{"formula": "cubic ordered Mg0.125Zn0.875Se(100)", "sg": "F-43m", "case": "top layer a half-occupied layer of Zn, then 4 Se", "xc": "r2SCAN", "mean tensile surface stress (τ11 + τ22)/2 [N/m]": -0.3}
{"formula": "LaCuSe2", "sg": "P21/c", "case": "holes", "xc": "r²SCAN + spin-orbit coupling", "peak relaxation-time-normalized power factor at room temperature with S at least 100 μV K⁻¹ in absolute value [×10¹⁰ W/(m K² s)]": 3.4, "peak relaxation-time-normalized power factor at 600 K with S at least 100 μV K⁻¹ in absolute value [×10¹⁰ W/(m K² s)]": 13}
{"formula": "cubic Fr2AgCmBr6", "sg": "Fm-3m", "xc": "r²SCAN+rVV10", "energy above the convex hull [meV per atom]": 0.0, "crystal density [g cm⁻³]": 5.90, "M_tot [μB per formula unit]": 0.00, "energy of formation including the spin-orbit interaction [eV atom⁻¹]": -1.745}
{"formula": "trigonal Cs2NaMnH6(11-20)", "sg": "P-3m1", "case": "6.2 Å film", "xc": "PBEsol+DMFT", "largest long-lived d-shell local moment in the paramagnetic state [μB]": 3.435, "largest unscreened (instantaneous) d-shell local moment [μB]": 3.610}
{"formula": "triclinic Mn3Sb4(N2H4)2(OH)2S8", "sg": "P-1", "xc": "r²SCAN+rVV10", "Mn-projected spin moment magnitude from a calculation with spin-orbit coupling [μB]": 4.10}
{"formula": "triclinic Sm2Cu(SO4)2(TeO3)2", "sg": "P-1", "xc": "r2SCAN", "rigidity modulus [GPa]": 32.8, "elastic modulus [GPa]": 82.3, "transverse contraction ratio": 0.25, "crystal density [g cm⁻³]": 5.20, "bulk modulus B [GPa]": 53.6, "elastic anisotropy (universal index)": 0.86}
{"formula": "P63mc AlN(11-20) on Fm-3m KBr(100)", "xc": "r²SCAN+rVV10", "work of separation (WoS) [J/m^2]": 0.35, "shortest film–substrate distance [Å]": 2.63, "interface dipole barrier [eV]": 1.35}
{"formula": "Pd2CuSn", "sg": "Fm-3m", "xc": "r2SCAN", "calculated electronic band gap Eg with SOC included [eV]": 0.00}
{"formula": "tetragonal CoIr2Be", "sg": "P4/mmm", "xc": "r2SCAN", "V/N [Å^3/atom]": 12}
{"formula": "Li3Cu13", "sg": "Amm2", "xc": "r2SCAN", "rigidity modulus [GPa]": 44, "elastic modulus [GPa]": 117}
{"formula": "Ag2Se", "sg": "P212121", "xc": "r2SCAN", "11 component of the elastic stiffness tensor in Voigt notation [GPa]": 84.1, "12 component of the elastic stiffness tensor in Voigt notation [GPa]": 62.4, "13 component of the elastic stiffness tensor in Voigt notation [GPa]": 60.1, "22 component of the elastic stiffness tensor in Voigt notation [GPa]": 97.3, "23 component of the elastic stiffness tensor in Voigt notation [GPa]": 55.9, "33 component of the elastic stiffness tensor in Voigt notation [GPa]": 66.2}
{"formula": "trigonal ordered Sr0.25Ba0.75Au", "sg": "P3m1", "xc": "HISS", "calculated bandgap [eV]": 0.0}
{"formula": "hexagonal Sr4OI6", "sg": "P63mc", "xc": "r²SCAN+rVV10 and r²SCAN", "frequency of the strongest Raman-active phonon [1/cm]": 68, "strongest Raman peak area as % of total spectral area": 18, "Raman efficiency of the strongest peak [×10⁻⁹ per cm per sr]": 25, "Raman scattering efficiency integrated over the whole spectrum [×10⁻⁹ per cm per sr]": 140, "orientationally averaged clamped-ion permittivity": 3.92}
{"formula": "tetragonal Ta2Nb", "sg": "I4/mmm", "xc": "HSE06", "lowest zone-center optical phonon frequency (negative if imaginary) [1/cm]": 125.9}
{"formula": "AgAuZnSiS4", "sg": "I-4", "case": "-1% biaxial strain in the (001) plane", "xc": "optB88-vdW", "reciprocal of the direction-averaged inverse hole effective mass [m0]": 0.949}
{"formula": "Cu4NiS4", "sg": "I-42m", "xc": "HSE06", "highest Ni on-site moment magnitude within atom-centered spheres [μB]": 1.28}
{"formula": "orthorhombic SrGeO2S", "sg": "Cmcm", "xc": "HSE06", "calculated bandgap [eV]": 4.2}
{"formula": "BiGaTe", "sg": "Cm", "xc": "r²SCAN and r²SCAN+rVV10", "electronic dielectric constant": 9.79, "ε0 − ε∞": 1.62, "index of refraction": 3.13, "birefringence magnitude": 0.468, "sub-bandgap reflectance": 0.266, "electronic contribution to the polarizability [Å³ per formula unit]": 18.6}
{"formula": "MnGe", "sg": "P6/mmm", "xc": "r2SCAN", "net magnetic moment μ [μB/atom]": 1.1, "experimental value": "MnGe (cubic B20 (FeSi type), P213): saturation moment per atom = 1 μB (ceramic, high-field magnetisation)"}
{"formula": "rhombohedral CsLuS2", "sg": "R-3m", "xc": "r²SCAN+rVV10", "Pugh's ratio B/G": 1.59, "vl [km s⁻¹]": 4.03, "vt [km s⁻¹]": 2.36, "average sound velocity [km s⁻¹]": 2.61, "Debye temperature [K]": 258, "κL,min [W/m-K]": 0.54}
{"formula": "tetragonal V2FeNi9", "sg": "P4/mmm", "xc": "r2SCAN", "real part of the relative permittivity at 633 nm": -7.1, "imaginary part of the dielectric constant at a wavelength of 633 nm": 46}
{"formula": "Cr(110) on ZrO2-ended BaZrO3(001) (cubic perovskite structure)", "xc": "r²SCAN+rVV10", "interface spacing [Å]": 1.63}
{"formula": "monoclinic Zr2IrP", "sg": "P21/m", "case": "193Ir Mössbauer spectrum", "xc": "r2SCAN", "δ(Ir) relative to metallic Ir [mm/s]": 2.00}
{"formula": "Y2Pd2Cu3", "sg": "C2/m", "xc": "r2SCAN", "11 component of the elastic stiffness tensor in Voigt notation [GPa]": 165, "12 component of the elastic stiffness tensor in Voigt notation [GPa]": 81.5, "13 component of the elastic stiffness tensor in Voigt notation [GPa]": 73.8, "22 component of the elastic stiffness tensor in Voigt notation [GPa]": 161, "23 component of the elastic stiffness tensor in Voigt notation [GPa]": 102, "33 component of the elastic stiffness tensor in Voigt notation [GPa]": 140}
{"formula": "cubic SiB6", "sg": "Pm-3m", "xc": "r²SCANh", "calculated min. direct gap [eV]": 1.20, "experimental value": "SiB6 (Pnnm): band gap = 0.5 eV (approximate)"}
{"formula": "monoclinic Nb2FeGe2", "sg": "C2/m", "xc": "r2SCAN", "Vzz at the Fe nucleus [×10²¹ V/m²]": 3.73, "asymmetry parameter of the electric field gradient at Fe": 0.66}
{"formula": "strontium feldspar (SrAl2Si2O8)", "case": "n-type carriers", "xc": "r²SCAN + spin-orbit coupling", "thermopower at room temperature for a doping level of 1e+18 cm⁻³ [μV/K]": -396, "thermopower at room temperature for a doping level of 1e+19 cm⁻³ [μV/K]": -206, "thermopower at room temperature for a doping level of 1e+20 cm⁻³ [μV/K]": -64}
{"formula": "Sr2CN2H2", "sg": "P-3m1", "xc": "PBEsol", "elastic-constant Debye temperature TD [K]": 293.5}
{"formula": "CaPd6Al12", "sg": "R-3m", "xc": "r2SCAN", "ε2 at 0.5 eV excluding the intraband (Drude) term": 52, "ε2 at 0.75 eV excluding the intraband (Drude) term": 39, "ε2 at 1 eV excluding the intraband (Drude) term": 43, "ε2 at 1.25 eV excluding the intraband (Drude) term": 32, "ε2 at 1.5 eV excluding the intraband (Drude) term": 29, "ε2 at 2 eV excluding the intraband (Drude) term": 32}
{"formula": "BaZnO2", "sg": "P3121", "xc": "r2SCAN", "centroid of the Ba-projected phonon DOS [1/cm]": 101, "centroid of the Zn-projected phonon DOS [1/cm]": 191, "centroid of the O-projected phonon DOS [1/cm]": 345}
{"formula": "monoclinic C8N4S3", "sg": "P21/c", "xc": "r²SCAN+rVV10", "energy above the convex hull [meV per atom]": 485, "cohesive energy [eV atom⁻¹]": 5.53, "crystal density [g cm⁻³]": 1.79}
{"formula": "triclinic MgFe2SbO6", "sg": "P1", "xc": "r²SCAN+U", "onset of opposite-spin states below the top of the valence band [eV]": 1.08, "conduction band edge splitting ΔEc between spin channels [eV]": 0.61}